First-principles data

Within PET-OMat-S+D3(BJ) (machine-learned potential), cubic boron arsenide is found to have a volume of 14 Å³ per atom. Experimentally, it has a volume of 13.63 Å³/atom (diffraction).
MgPd2Al (Fm-3m, No. 225) was studied in r2SCAN meta-GGA, where its volume equals 15 Å³ per atom.